DFT results

compound	symmetry	system	theory	remark	result	experimental value
Hf₃Cu	P4/mmm, tetragonal	-	r2SCAN	-	imaginary part of the interband dielectric function at 0.5 eV 86; imaginary part of the interband dielectric function at 0.75 eV 49; imaginary part of the interband dielectric function at 1 eV 44; imaginary part of the interband dielectric function at 1.25 eV 36; imaginary part of the interband dielectric function at 1.5 eV 34; imaginary part of the interband dielectric function at 2 eV 22	-
yttrium pentaphosphide (YP₅)	P2₁/m, monoclinic	at 300 K	r2SCAN	-	third-order force as a percentage of the second-order force for classical thermal displacements 16; percentage contribution of four-phonon processes to the scattering of heat-carrying phonons 3; percentage of lattice thermal conductivity from wave-like tunnelling 1	-
Ta₂Te₃	P2₁/m, monoclinic	-	r2SCAN+rVV10	-	Ta 5d projected DOS at the Fermi level (states/eV per Ta atom) 0.54; Te 5s projected DOS at the Fermi level (states/eV per Te atom) 0.009; Te 5p projected DOS at the Fermi level (states/eV per Te atom) 0.12	-
Ba₂YCr₃O₇	Pmmm, orthorhombic	-	r2SCAN	-	TN 423 K; MFA critical temperature Tc 609 K; paramagnetic Curie temperature θp -486 K; bandwidth of spin-wave excitations 113 meV; maximum spin wave speed c_max 31 km s⁻¹; min. magnon speed 25 km s⁻¹	-
A-type lanthana	-	Si_La–Al_La complex	r2SCAN	-	binding energy Eb ((Al_La–Si_La)²⁺ from Al_La⁺ + Si_La⁺, positive = bound) 0.00 eV; binding energy Eb ((Al_La–Si_La)⁺ from Al_La⁰ + Si_La⁺, positive = bound) -0.04 eV; binding energy Eb ((Al_La–Si_La)⁻ from Al_La⁰ + Si_La⁻, positive = bound) 0.52 eV	-
ZrGeO4	I41/a	-1.6% biaxial strain in the (100) plane	r2SCAN	without LO-TO splitting	top zone-centre optical mode 811 cm-1	unstrained ZrGeO4 (I41/a): highest zone-centre phonon = 802 cm⁻¹ (powder, Raman spectroscopy)
VAl	Cmcm	-	r2SCAN	-	cell volume per atom 14 Å^3/atom	-
BaNi	P6₃/mmc, hexagonal	-	SevenNet-0 (machine-learned potential)	-	lowest Γ-point phonon frequency excluding acoustic modes (imaginary reported as negative) -139.9 cm-1	-